DFT results

LaZn2Ga2 (Imm2) by r2SCAN meta-GGA → average volume per atom 19.5 Å^3/atom
Zr2TaC3 (I4/mmm) by PET-OMAD-S (machine-learned potential) → average volume per atom 12.0 Å^3/atom
La3C2N2 (C2/m) by r2SCAN+rVV10 → average volume per atom 17.8 Å^3/atom
AlB2-type NbB2, [11-20] axis strained uniaxially by -1% by r2SCAN meta-GGA → average volume per atom 9.2 Å^3/atom
Sc2InN3 (I4/mmm), +1.5% isotropic strain within the (001) plane by DFT (PBEsol) → average volume per atom 11.9 Å^3/atom
RbBe2F5 (C2) by r2SCAN meta-GGA → average volume per atom 14.9 Å^3/atom [experimental value: RbBe2F5 (P1): volume = 14.31 Å³/atom (diffraction)]
ordered K0.75Li1.25S (P-43m) by PET-OMAD-S (machine-learned potential) → average volume per atom 22.6 Å^3/atom
Ta2VCo6Ni3 (R3m) by SevenNet-0 (machine-learned potential) → average volume per atom 11.8 Å^3/atom